Computed values

P-type transport in ordered Sb2Se2.625S0.375 (P-1) was studied in r2SCAN with spin–orbit coupling (remark: The undoped crystal's own electrons and holes change the coefficient by 10 μV/K or more up to 10¹⁸ per cm³ at 900 K, and the second set's often at heavier doping and lower temperature too. Those values hang on the gap, and on giving electrons and holes the same relaxation time. r2SCAN usually makes a gap too narrow), where its peak relaxation-time-normalized power factor at 300 K equals 8.6 ×10¹⁰ W/(m K² s), its peak relaxation-time-normalized power factor at 600 K equals 11 ×10¹⁰ W/(m K² s) and its peak relaxation-time-normalized power factor at 900 K equals 12 ×10¹⁰ W/(m K² s). MgCoFe4O8 (R3m) was studied in r2SCAN+U and HSE06, where its strongest infrared line wavenumber equals 331 cm⁻¹, its infrared intensity I_IR of the strongest IR-active phonon equals 3241 km/mol, its total integrated IR intensity equals 11512 km/mol and its largest ω_LO among the polar modes equals 683 cm⁻¹. HfTi5Fe6 (Cmmm) was studied in r²SCAN, where its mean interband ε″ (800–2500 nm) equals 19. cubic trivanadium silicide was studied in r²SCAN, where its volume per atom equals 13 Å³/atom. Experimentally, it has a volume of 13.30 Å³/atom (diffraction). Within DFT-LDA, platinum monogermanide (P213) is found to have a theoretical energy band gap of 0.0 eV. Experimentally, PtGe (phase not stated) has a band gap of 0 eV (a metal, no gap). KCdNpCl6 (P-31c) was studied in r2SCAN+rVV10, where its volume per atom equals 31 Å³/atom. Ag9Li (Pmmm) was studied in GGA-PBEsol, where its volume per atom equals 16 Å³/atom. Within r2SCAN+rVV10, Ba2InTeS5 (Cmc21) is found to have a D(E_F) of 0.068 per eV per atom.